Task: estimate the r2SCAN result for CrV2Te4 (C2/m, #12).
Answer: absolute value of the nuclear quadrupole coupling constant of vanadium 1.82 MHz and highest nuclear quadrupole resonance frequency of vanadium 0.391 MHz

Task: estimate the r²SCAN with HSE06 band edges result for barium at the silicon position in 3C-silicon carbide (F-43m, #216).
Answer: ZPL energy for electron capture by the +2 charge state 1.27 eV

Q: What does r²SCAN+rVV10 give for Rb2Tl3GaBr6 (C2/m)?
A: The energy above the ground-state hull is 74 meV/atom, the cohesive energy (E_coh) is 2.91 eV atom⁻¹, the density is 5.08 g/cm3 and the SOC-corrected formation energy is -1.143 eV atom⁻¹.

When Zr5Al3 (phase not stated) is measured, the work function is 3 eV (1550 K, approximate).
Q: What does r2SCAN give for the (110) Zr5Al3 surface (I4/mcm, #140) (terminated by 2 Zr over Al)?
A: The WF is 3.51 eV.

Task: estimate the r2SCAN result for BaAu2GeS4 (I222, #23).
Answer: calculated direct band gap 1.38 eV

Q: What does r2SCAN give for ordered Hg0.2Zn0.8Te (R3m, #160) (+2% uniaxial deformation along [0001], cell otherwise fixed)?
A: The mh* (harmonic average over directions) is 0.232 m_e, the energy difference ΔE with respect to the unstrained lattice is 3.149 meV/atom and the tension-positive uniaxial stress is 1.729 GPa.

Q: What does r2SCAN give for MgHfCo4 (F-43m, #216)?
A: The net spin moment is 0.90 Bohr magnetons per atom.

Q: What does r²SCAN+rVV10 give for SbPF6 (Pm, #6)?
A: The conduction-band effective mass 4° off the bc-plane normal is 1.4 m_e, the electron effective mass along b is 4.0 m_e and the electron mass 4° off the c-axis is 4.9 m_e.

Q: What does r2SCAN give for Ho5Si3C (P63/mcm, #193)?
A: The density is 7.87 g/cm3, the energy above the convex hull of competing phases is 34 meV/atom and the density of states at the Fermi level is 0.70 per eV per atom.

Task: estimate the r²SCAN+U result for Lu2NiCrO6 (P21/c, #14).
Answer: mean atomic volume 10.6 Å³/atom

Task: estimate the HSEsol result for the (10-10) BaPd2Ga surface (P63/mmc, #194) (7.6 Å slab).
Answer: calculated energy band gap 0.00 eV

Task: estimate the r²SCAN+rVV10 result for the MoS2 (0001) (P63/mmc)/WS2 (0001) (P63/mmc) interface.
Answer: ideal work of separation 0.352 J m⁻², minimum distance across the interface d_min 3.54 angstrom and interface dipole 0.0375 eV

Task: estimate the r2SCAN result for Zr2Zn3 (Fdd2, #43).
Answer: Zr 4d electron count per atom (filled states) 3.5, zirconium 4d band centre (filled states only, Fermi level at zero) -1.42 eV, Zn 3d electron count per atom (filled states) 9.9 and zinc 3d band centre (filled states only, Fermi level at zero) -7.20 eV

Q: What does r2SCAN give for SrLaY2Fe (P4/mmm, #123)?
A: The nearest-neighbour La–Fe distance is 2.74 angstrom, the nearest-neighbour Y–Fe distance is 2.79 angstrom and the nearest-neighbour Sr–Y distance is 3.91 angstrom.

Task: estimate the MACE-MPA-0 (machine-learned potential) result for CsSeO4 (P-1).
Answer: wavenumber of the lowest-lying optical phonon at the Brillouin zone centre (negative if imaginary) 25.27 cm^-1

Task: estimate the r2SCAN result for Li2AuPS4 (I-4, #82).
Answer: in-plane (ab) hole effective mass 1.0 m_e and hole mass parallel to the c-axis 2.4 m_e

Q: What does r²SCAN+rVV10 give for ordered CdI0.5Cl1.5 (C2/m, #12)?
A: The average Bader charge of Cd is 1.13 e, the average Bader charge of I is -0.39 e and the average Bader charge of Cl is -0.62 e.

Task: estimate the HSE06 result for a neutral iridium-on-cobalt antisite defect in W2IrCo (P4/mmm, #123) (32-atom simulation cell).
Answer: near-Fermi-level density of states (DOS, window half-width ≈ 0.4 eV) 0.367 states/eV per atom

Task: estimate the r2SCAN result for NaCeAu2P2 (P-3m1, #164).
Answer: average Bader volume of Na 9.2 Å^3, average Bader volume of Ce 19.7 Å^3, average Bader volume of Au 25.9 Å^3 and average Bader volume of P 23.0 Å^3

Task: estimate the HSE06 with spin–orbit coupling result for Bi2S3 (R-3m).
Answer: Seebeck coefficient at zero doping and T = 300 K -516 μV K⁻¹, Seebeck coefficient at zero doping and T = 600 K -227 μV K⁻¹ and Seebeck coefficient at zero doping and T = 900 K -144 μV K⁻¹

Task: estimate the r²SCAN+rVV10 shifted to the HSE06 gap result for PmCuPBr (R-3m, #166) (remark: 4f levels left out).
Answer: calculated E_onset − Eg 0.55 eV, direct absorption edge (α = 10 μm⁻¹) 2.46 eV, linear absorption coefficient (direct transitions, 589 nm) 8.2 per μm and limiting efficiency of a 0.5-micrometre-thick solar cell based on the direct absorption spectrum 16.8 %

Q: What does r2SCAN give for C12H10Li2N4O10 (P21/m, #11)?
A: The electronic band gap at the r2SCAN level without SOC is 2.75 eV.

When Sr(NO3)2 (Pa-3) is measured, the bulk modulus is 33.7 GPa (at 293 K).
Q: What does r²SCAN0 give for Sr(NO3)2 (Pa-3)?
A: The bulk modulus is 37 GPa.

Q: What does r²SCAN with spin–orbit coupling give for AgBiSnS3 (P21/m, #11) (remark: The undoped crystal's own electrons and holes change the coefficient by 10 μV/K or more up to 10¹⁸ per cm³ at 900 K, and the second set's often at heavier doping and lower temperature too. Those values hang on the gap, and on giving electrons and holes the same relaxation time. r2SCAN usually makes a gap too narrow. HSE06 gives these bands a gap of 1.23 eV)?
A: The Seebeck coefficient at zero doping and T = 600 K is -41 μV K⁻¹ and the Seebeck coefficient at zero doping and T = 900 K is -82 μV K⁻¹.

Task: estimate the r²SCAN+U result for Ba2Ni3F10 (C2/m, #12).
Answer: net spin moment 0.00 Bohr magnetons per atom

Q: What does r2SCAN give for ScPd12Sn3 (P4/mmm)?
A: The R(450 nm) is 61 %, the R(550 nm) is 65 %, the R(633 nm) is 64 % and the R(650 nm) is 64 %.

Task: estimate the r²SCAN+U result for Co2(SeO3)F2 (Pnma, #62) (temp. 600 K).
Answer: lattice thermal conductivity κL 2.7 W m⁻¹ K⁻¹, monoisotopic lattice thermal conductivity 2.7 W m⁻¹ K⁻¹, lattice thermal conductivity κL for 100 nm grains 2.3 W m⁻¹ K⁻¹, phonon thermal diffusivity 0.86 mm²/s, CV 3.19 MJ/(m³ K) and Cv-weighted anharmonic phonon linewidth as % of frequency 4.9

Q: What does r²SCAN+rVV10 give for BaAuP (Cmcm, #63)?
A: The CIE L* is 66, the a* (CIELAB colour) is 3, the colour coordinate b* is -4 and the C* value in CIELAB color space is 5.

Q: What does r2SCAN give for CaSc2GaO (P4/mmm, #123)?
A: The spectral extent of optical hyperbolicity is 0.04 eV and the mean ε2 over 800–2500 nm (interband only, no Drude term) is 12.

Task: estimate the r2SCAN result for K2UGeO6 (P42/m, #84).
Answer: elastic constant C16 7.7 GPa

Task: estimate the HSE06 result for Co3Pd (Pmmn).
Answer: net spin moment 1.59 Bohr magnetons per atom

Task: estimate the r2SCAN result for SrIr2Al10 (Cmcm).
Answer: elastic constant C44 82.0 GPa, elastic constant C55 85.0 GPa and elastic constant C66 77.2 GPa